Q: What does rSCAN give for fcc Al (remark: doubtful)?
A: The density of states N(E) averaged over approximately E<sub>F</sub> ± 0.4 eV is 0.348 states/eV per atom.

Task: estimate the r2SCAN meta-GGA result for orthorhombic B4 Np1 Tc1 [Cmmm, no. 65].
Answer: formation enthalpy -0.6 eV atom⁻¹

Q: What does r2SCAN+rVV10 with independent particles and HSE06's gap, where absorption reaches 1 per μm give for cubic Br6 In3 Li1 [Fm-3m, no. 225] (remark: by direct transitions alone, 0.82 eV above the indirect gap)?
A: The absorption onset (α = 1 μm⁻¹) is 3.57 eV.

Task: estimate the MACE-MPA-0 (machine-learned potential) result for trigonal Al1 As1 N1 Sc1 [P3m1, no. 156].
Answer: K<sub>0</sub> 84 GPa

Task: estimate the G0W0 with spin-orbit coupling result for Mg2InO2(BO3) [Pbam].
Answer: theoretical electronic band gap 6.2 eV

Q: What does r2SCAN meta-GGA give for trigonal C1 Hf5 Zr4 [P-3m1, no. 164]?
A: The ρ is 9.99 g cm⁻³, the cohesive energy (E<sub>coh</sub>) is 6.39 eV atom⁻¹ and the N(E<sub>F</sub>) is 0.99 per eV per atom.

Q: What does r2SCAN meta-GGA give for tetragonal Al1 Ca1 O4 Sm1 [I4mm, no. 107]?
A: The V/N is 11 A^3/atom.

Q: What does r2SCAN+D4 give for monoclinic Bi1 H1 O1 S1 [P2<sub>1</sub>, no. 4]?
A: The net magnetization is 0.0 μB per atom.

Q: What does DFT (PBE) give for monoclinic Fe1 S1 Se1 [P2/m, no. 10] (1:1 superlattice)?
A: The V/N is 15 A^3/atom.

Task: estimate the r2SCAN meta-GGA result for tetragonal ordered Cs<sub>0.5</sub>Li<sub>1.5</sub>Te [P4/nmm, no. 129].
Answer: ρ 3.89 g cm⁻³, energy above the convex hull of competing phases 17 meV atom⁻¹ and cohesive energy (E<sub>coh</sub>) 2.87 eV atom⁻¹

Task: estimate the DFT (PBE) result for KSc3O5 [R32].
Answer: V/N 14 A^3/atom

Q: What does r2SCAN meta-GGA give for tetragonal Ba1 P2 Zn2 [I4/mmm, no. 139]?
A: The theoretical minimum vertical gap between the valence and conduction bands is 0.63 eV.

Task: estimate the HSE06 hybrid DFT result for trigonal As1 S2 Sc2 Tl1 [P-3m1, no. 164].
Answer: theoretical electronic band gap 0.8 eV

Task: estimate the r2SCAN meta-GGA result for tetragonal Al2 Ru1 [I4/mmm, no. 139].
Answer: ρ 6.26 g cm⁻³, energy above the convex hull of competing phases 20 meV atom⁻¹, cohesive energy (E<sub>coh</sub>) 5.24 eV atom⁻¹ and N(E<sub>F</sub>) 0.04 per eV per atom
Experiment gives Al2 Ru1 (Fddd) a density of 6.206 g/cm³ (X-ray).

Q: What does DFT (PBEsol) give for TaNbC2 [R-3m]?
A: The Debye temperature from elastic wave velocities is 664.4 K.

Q: What does DFT (PBE) give for triclinic Mg1 O7 S2 [P-1, no. 2]?
A: The V/N is 14 A^3/atom.

Q: What does r2SCAN meta-GGA give for NaAl3P2S2 [P-4m2]?
A: The ρ is 2.19 g cm⁻³, the energy above the convex hull of competing phases is 40 meV atom⁻¹ and the cohesive energy (E<sub>coh</sub>) is 4.11 eV atom⁻¹.

Task: estimate the PBE, for the best-conducting or the mean polarisation result for tetragonal Al2 Pt2 Th1 [I4/mmm, no. 139] (wavelength: 633, thickness: 10).
Answer: energy ħω_pl of the lowest plasma resonance (highest-conductivity or mean polarisation) 15.02 eV

Task: estimate the DFT (PBEsol) result for trigonal In1 N3 Sc2 [P-3m1, no. 164] (remark: doubtful).
Answer: c-axis κ<sub>lat</sub> at 300 K 8.819 W m⁻¹ K⁻¹

Q: What does r2SCAN meta-GGA give for CsNi2S2 [I4/mmm] (remark: the magnetic order is undecided)?
A: The highest magnetic moment on any atom is 0.95 μ_B, the magnetic polarization J is 0.00 T, the abs((N_↑ − N_↓)/(N_↑ + N_↓)) at E<sub>F</sub> is 0.0 % and the E(lowest non-FM order) − E(FM) is -3 meV per magnetic atom.

Task: estimate the r2SCAN, of the electrons alone, at long wavelengths result for CsCu2I3 [Cmcm].
Answer: n<sub>max</sub> − n<sub>min</sub> 0.078 and refraction index 2.049

Q: What does DFT (PBEsol) give for breithauptite (NiSb) [P63/mmc]?
A: The density of states N(E) averaged over approximately E<sub>F</sub> ± 0.2 eV is 0.521 states/eV per atom, the average Fermi velocity is 6.581 10⁵ m/s, the modulus of rigidity (Hill average) is 56.72 GPa, the modulus of elasticity (Hill average) is 148.6 GPa, the stiffness matrix element C11 is 196.8 GPa and the stiffness matrix element C12 is 105.3 GPa.

Task: estimate the DFT (PBEsol) result for rhombohedral Br1 K1 O3 [R3m, no. 160].
Answer: formation enthalpy -0.8 eV atom⁻¹
In the lab, it shows a formation enthalpy of -360.2 kJ/mol, or -0.7466 eV/atom (298 K).

Task: estimate the DFT (PBEsol) result for zinc-blende ZnS [F-43m] (+1.2% biaxial strain in the (001) plane).
Answer: modulus of rigidity (Hill average) 34.49 GPa, modulus of elasticity (Hill average) 89.97 GPa, elastic strain energy 1.156 meV atom⁻¹, isotropic Poisson ratio (VRH) 0.304 and v<sub>L</sub> (polycrystal) 5.411 km s⁻¹
In the lab, unstrained ZnS (F-43m) shows a shear modulus of 30.9 GPa (isotropic average of measured elastic constants). In the lab, unstrained ZnS (sphalerite, F-43m) shows a Poisson's ratio of 0.29 (CVD material) and a longitudinal speed of sound of 5.38 km/s. In the lab, unstrained ZnS (zinc blende, F-43m) shows a Young's modulus of 74.5 GPa.

Q: What does r2SCAN+U+rVV10 give for monoclinic Cu1 F14 Na2 V2 [C2, no. 5]?
A: The highest magnetic moment on any atom is 0.73 μ_B, the magnetic polarization J is 0.00 T and the E(lowest non-FM order) − E(FM) is -83 meV per magnetic atom.

Task: estimate the HSE06 hybrid DFT result for orthorhombic Bi2 Ir3 Sb1 Zr3 [Imm2, no. 44].
Answer: theoretical electronic band gap 1.5 eV

Q: What does r2SCAN meta-GGA give for LaN2 [Fm-3m]?
A: The density of states N(E) averaged over approximately E<sub>F</sub> ± 0.2 eV is 1.395 states/eV per atom, the average Fermi velocity is 3.100 10⁵ m/s, the unscreened plasma energy averaged over polarisation directions is 5.333 eV and the direction-averaged ρλ is 6.622 10⁻¹⁶ Ω m².

Q: What does MACE-MPA-0+D3(BJ) (machine-learned potential) give for a 2D sheet of tetragonal O2 Pb1 Sn1 [P4/nmm, no. 129] (1-layer)?
A: The cleaving energy is 0.4 J/m2.

Task: estimate the HSE06 hybrid DFT result for Tl2CuF4 [P21/c].
Answer: theoretical electronic band gap 2.9 eV

Q: What does r2SCAN+rVV10 give for CdSiP2 [Pca21]?
A: The ρ is 3.99 g cm⁻³, the energy above the convex hull of competing phases is -81 meV atom⁻¹ and the cohesive energy (E<sub>coh</sub>) is 3.59 eV atom⁻¹.
Measurements on CdSiP2 (chalcopyrite, I-42d) find a density of 4 g/cm³.

Task: estimate the r2SCAN+rVV10 result for Ga3IrTeS2 [Cm].
Answer: total (electronic + ionic) dielectric constant 18

Task: estimate the SevenNet-l3i5 (machine-learned potential) result for HfZr2AlN4 [I-4m2].
Answer: lowest zone-centre optic mode frequency (negative when imaginary) -85.91 cm⁻¹